First-principles data

intermetallic Mg8IrAg2 [Immm, No. 71]; DFT-r2SCAN; formation energy: -0.18 eV per atom
ordered WS1.25Se0.75 [P3m1, No. 156], under 0.5 GPa pressure; HSE06+D3(BJ); computed smallest direct gap: 1.281 eV
In0.5625Al0.1875Ga0.25As0.4375P0.5625/In0.625Ga0.375As0.125P0.875 interface, strained to InP (001); HSE06 + SOC; electron barrier from the first layer into the second: -0.0606 eV; hole barrier from the first layer into the second: 0.00321 eV; computed first layer's gap: 1.29 eV; computed second layer's gap: 1.23 eV
Sr3P3N7 [P2/c, No. 13]; DFT-r2SCAN; computed band gap: 3.73 eV
intermetallic Pt4Cu3Al3 [P3m1, No. 156], V_Pt^0 (next to 4 Al and 4 Cu), simulation box of 30 atoms; r2SCAN+SOC; density of states within about 0.4 eV of the Fermi level: 0.360 states/eV per atom
rubidium copper magnesium chloride (RbCuMgCl6) [C2, No. 5]; r2SCAN+rVV10 shifted to the HSE06 gap; onset of direct absorption at 10 per μm: 1.61 eV; efficiency of an ideal solar cell 0.5 μm thick by direct absorption: 27.1 %
CdIn4I6 [P4/mnc]; r2SCAN+rVV10 (remark: without LO-TO splitting); highest zone-center phonon: 147 cm⁻¹
LaSF [P4/nmm, No. 129], +1% biaxial strain parallel to (001), zero out-of-plane strain; DFT-PBEsol; mean distance to the nearest neighbour: 2.683 Å; shortest distance from La to its first shell of neighbours: 2.572 Å; longest distance from La to its first shell of neighbours: 2.572 Å
Ti2.25Fe0.75AlC [Pm-3m, No. 221], random-alloy phase; DFT-r2SCAN; mean nearest neighbour distances (Ti–C): 2.08 Å; mean nearest neighbour distances (Fe–C): 1.97 Å
TiFeSbO6 [P-31c, No. 163]; r2SCAN + SOC; magnetic anisotropy constant: -0.29 MJ/m³; magnetic anisotropy energy: -0.18 meV per magnetic atom
ordered Hg0.5Zn0.5S0.5Se0.5 [R3m, No. 160], (0001) biaxial strain, ε = +3%; DFT-PBEsol; lattice constant a: 4.154 Å; lattice constant c: 19.83 Å; density: 6.339 g/cm³; mean distance to the nearest neighbour: 2.467 Å; shortest distance from Hg to its first shell of neighbours: 2.527 Å; longest distance from Hg to its first shell of neighbours: 2.624 Å
La2O2(O2) [Amm2]; DFT-r2SCAN; electron density of states mass: 0.90 m_e; effective density of conduction states at 300 K: 2.1e+19 per cm³; distance to the next conduction band: 1.26 eV; hole mass: 1.5 m_e; hole density of states mass: 1.5 m_e; effective density of valence states at 300 K: 4.7e+19 per cm³
calcium copper germanide (Ca3Cu3Ge) [C2/m, No. 12]; DFT-r2SCAN; interband ε2 (3 eV): 7.4; interband ε2 (5 eV): 4.6
MoW2Te4Se2 [P3m1, No. 156]; r2SCAN and r2SCAN+rVV10; electronic permittivity: 13.4; ionic permittivity: 0.65; refractive index: 3.66; birefringence: 1.554; reflectance below the gap: 0.326; electronic polarisability: 42.6 Å³ per formula unit
intermetallic ZrTiMn [Imma, No. 74]; DFT-r2SCAN; computed band gap: 0.00 eV
magnesium lead nitride (Mg2PbN) [P-3m1, No. 164]; DFT-HSE06; computed band gap: 0.00 eV
intermetallic Sc2Au4ZnIn [R-3m, No. 166]; DFT-r2SCAN; resistivity times mean free path along worst axis: 13.0 ×10⁻¹⁶ Ω m²
C12H9BrCl2N2O4 [P-1, No. 2]; r2SCAN+rVV10; electron density of states mass: 9.8 m_e; effective density of conduction states at 300 K: 7.7e+20 per cm³; distance to the next conduction band: 0.00 eV; hole mass: 7.5 m_e; hole density of states mass: 5.9 m_e; effective density of valence states at 300 K: 3.6e+20 per cm³
tungstenite (WS2) [P63/mmc, No. 194], (0001) biaxial strain, ε = -2%; DFT (LDA); computed band gap: 0.99 eV; vs experiment: WS2 (layered van der Waals crystal, P63/mmc): band gap 1.4 eV (300 K, ionic liquid-gated ambipolar transistor transfer curves)
Y2HfNi9 [R-3m]; DFT-r2SCAN; magnetic moment: 0.14 μB per atom
bismuth chromium oxide (BiCrO3) [R3c, No. 161]; DFT-PBEsol; lowest optical phonon at the zone centre (negative if imaginary): 83.34 cm⁻¹
intermetallic MgAu2Ga [P63/mmc, No. 194]; DFT-r2SCAN; formation energy: -0.44 eV per atom
stannite-type InZn2CuS4; DFT-r2SCAN; electrons per atom (filled shells, In 5p): 1.6; electrons per atom (filled shells, S 3p): 5.0; band centre from the valence band top (filled shells, S 3p): -3.65 eV
GdAuAl4Ge2 [R-3m]; DFT-r2SCAN; field gradient Vzz (Gd): 1.41 ×10²¹ V/m²; field gradient's asymmetry (Gd): 0.00; quadrupole coupling size (Gd): 43.3 MHz; highest NQR line (Gd): 21.6 MHz; field gradient Vzz (Ge): -3.23 ×10²¹ V/m²; field gradient's asymmetry (Ge): 0.00
rhodium tin antimonide (Rh2SnSb) [P21/m, No. 11]; DFT-r2SCAN; plasma frequency: 3.59 eV; rms Fermi velocity: 7.15 ×10⁵ m/s; resistivity times mean free path: 28.2 ×10⁻¹⁶ Ω m²; lowest plasma frequency: 2.55 eV; highest plasma frequency: 4.86 eV; resistivity times mean free path along best axis: 15.8 ×10⁻¹⁶ Ω m²
melt-quenched amorphous Si0.87Al0.13Ox; r2SCAN with HSE06's shift (remark: a learned potential made the glass); computed Tauc gap: 7.238 eV; refractive index at 633 nm: 1.476
intermetallic Sr2Ir2Zn3Ga [Cm, No. 8]; DFT-r2SCAN; interband ε2 (3 eV): 9.0; interband ε2 (5 eV): 4.3
C12H17NO4 [C2/c, No. 15]; r2SCAN+rVV10 shifted to the HSE06 gap; refractive index at long wavelengths: 1.65; electronic permittivity: 2.72; refractive index at 589 nm: 1.68; birefringence at long wavelengths: 0.168; birefringence at 589 nm: 0.190; Abbe number: 32
C12H17NO3 [P-1, No. 2]; r2SCAN+rVV10; formation energy: -0.23 eV per atom
SrWON2 [Pca21], at 600 K; DFT-r2SCAN; frequency below which heat is carried (50%): 79 cm-1; frequency below which heat is carried (90%): 427 cm-1
cesium potassium neptunium oxide (Cs2KNp2O7) [P-1, No. 2]; r2SCAN+U; electrons per atom (filled shells, Np 5f): 3.6; band centre from the valence band top (filled shells, Np 5f): -1.92 eV; electrons per atom (filled shells, O 2p): 4.7; band centre from the valence band top (filled shells, O 2p): -2.74 eV
VO2Te [C2/m, No. 12]; r2SCAN+U+rVV10; unscreened plasma energy of free electrons: 7.25 eV; least unscreened plasma energy over polarisations: 0.26 eV; lowest plasmon: 12.34 eV; plasmonic quality −ε1/ε2 at 633 nm: 1.6; sunlight absorbed by an opaque piece: 40 %; daylight through a 10 nm film: 55 %